Compound; Symmetry; Case; Functional; Remark; Result; experiment
ilmenite CdSnO3; -; -; r2SCAN; -; "lattice vibrational free energy at 50 K 61 meV per atom; lattice vibrational free energy at 100 K 59 meV per atom; lattice vibrational free energy at 200 K 48 meV per atom; lattice vibrational free energy at 298 K 30 meV per atom; lattice vibrational free energy at 600 K -64 meV per atom; lattice vibrational free energy at 1000 K -244 meV per atom"; -
La4ON3; Cmmm; -; r2SCAN; -; "abs. cross section per particle volume (small sphere in water, 400–700 nm) 8.4 μm²/μm³; abs. cross section per particle volume (small sphere in water, 700–1350 nm) 25 μm²/μm³"; -
RbLiNbCl6; P-31c, No. 163; -; HSE06; -; calculated lowest direct bandgap 1.69 eV; -
Mn2HfSe4; P2/m, No. 10; -; r2SCAN+rVV10; -; formation energy -1.16 eV per atom; -
C6H16CoN10O8; P-1, No. 2; +3.6% biaxial strain in the (001) plane; rVV10; -; magnetic moment 0.07 μ_B/atom; -
PaTcPO; P4/nmm; -; r2SCAN; -; "mean atoms-in-molecules (AIM) basin volume for Pa 17.9 Å³; mean atoms-in-molecules (AIM) basin volume for Tc 15.0 Å³; mean atoms-in-molecules (AIM) basin volume for P 17.1 Å³; mean atoms-in-molecules (AIM) basin volume for O 11.3 Å³"; -
YAlMoN4; Cmcm; -; r2SCAN; -; "ρ 4.77 g/cm3; cohesive energy 5.71 eV per atom"; -
PtZnIn; F-43m, No. 216; -; r2SCAN; -; "mean atoms-in-molecules (AIM) basin volume for Pt 25.1 Å³; mean atoms-in-molecules (AIM) basin volume for Zn 14.9 Å³; mean atoms-in-molecules (AIM) basin volume for In 18.9 Å³"; -
CsBa2F5; I4/mmm, No. 139; -; PBEsol; -; "min. optical phonon freq. at Γ (imag. as negative) -66.71 cm⁻¹; ε_∞ (isotropic average) 2.426; n_avg (long-wavelength limit, mean over directions) 1.558; n_e − n_o -0.023"; -
Sr2PtGeN; P21/m; -; r2SCAN; metallic, and in good metals electrons carry most of the heat; "ratio of bulk to shear moduli (K/G) 3.26; longitudinal acoustic velocity 3.44 km/s; speed of sound (transverse waves) 1.60 km/s; v_m 1.81 km/s; T_D 189 K; minimum lattice thermal conductivity 0.46 W m⁻¹ K⁻¹"; -
amorphous SnO2; -; interstitial Mg, mean over sites; r2SCAN; "the same calculation in HSE06 failed its lab check; a learned potential made the glass; only 3 of 6 sites gave a value"; E(2+/0) - E_VBM 1.70 eV; -
Y6GeTe5; C2/m, No. 12; -; r2SCAN+rVV10; -; "elastic stiffness C44 52.9 GPa; elastic stiffness C55 52.7 GPa; elastic stiffness C66 37.0 GPa; elastic stiffness C15 -19.8 GPa; elastic stiffness C25 20.1 GPa; elastic stiffness C35 1.2 GPa"; -
MgCd4Te5; I-4m2, No. 119; -1% biaxial strain in the (001) plane; HSE06; -; min. optical phonon freq. at Γ (imag. as negative) 30.22 cm⁻¹; -
CaAg2ZnF8; P-1, No. 2; -; r2SCAN; -; "elastic stiffness C24 -2.1 GPa; elastic stiffness C25 -5.0 GPa; elastic stiffness C26 -11.3 GPa; elastic stiffness C34 4.5 GPa; elastic stiffness C35 -6.8 GPa; elastic stiffness C36 -2.6 GPa"; -
Pt3AgZn2; P4/mmm, No. 123; -; r2SCAN; -; N(E_F) including spin-orbit coupling 0.28 per eV per atom; -
NaCaPS4; P21/m, No. 11; -; r2SCAN; -; "energy above the ground-state hull 0.0 meV per atom; cohesive energy 3.86 eV per atom; ρ 2.28 g/cm3"; -
Tl2Gd3Cu5S8; Cm, No. 8; -; r2SCAN; -; "energy above the ground-state hull 4 meV per atom; cohesive energy 4.49 eV per atom; ρ 6.46 g/cm3; ΔH_f (incl. SOC) -1.171 eV per atom"; -
Ca6FeN5; P63/mcm, No. 193; -; r2SCAN; -; "V_zz at the Ca nucleus 3.86 ×10²¹ V/m²; electric field gradient asymmetry η at the calcium nucleus 0.20; magnitude of the Ca quadrupole coupling constant 3.81 MHz; highest nuclear quadrupole resonance frequency of calcium 0.814 MHz; V_zz at the Fe nucleus -7.29 ×10²¹ V/m²; electric field gradient asymmetry η at the iron nucleus 0.29"; -
Y4MgAg2Zn; R-3m; -; r2SCAN; -; "bare intraband plasma frequency ħω_p 3.81 eV; minimum Drude plasma frequency over polarization directions 3.75 eV; lowest-energy plasmon 11.51 eV; Q_LSP (−ε′/ε″) at 633 nm 0.13; α_s (opaque sample) 45 %; visible light transmission (VLT) through a 10 nm film 38 %"; -
K2CaHfSe4; P2/m, No. 10; -; HSE06; -; calculated bandgap energy 1.70 eV; -
Cu3Mo2O9; P-1, No. 2; -; HSE06; -; volume per atom 14.1 Å^3/atom; Cu3Mo2O9 (Pna21): volume = 13.74 Å³/atom (diffraction)
SrHgSn; P63mc, No. 186; +2% uniaxial strain along [0001], other dimensions held; PBEsol; -; min. optical phonon freq. at Γ (imag. as negative) 48.16 cm⁻¹; -
Cs2ScInBr6; R-3, No. 148; -; r2SCAN+rVV10; -; "energy above the ground-state hull 34 meV per atom; cohesive energy 3.51 eV per atom; ρ 4.09 g/cm3"; -
(110)-oriented Na2HgGeTe4 surface; I-4, No. 82; -; r2SCAN; -; surface energy γ 0.23 J m-2; -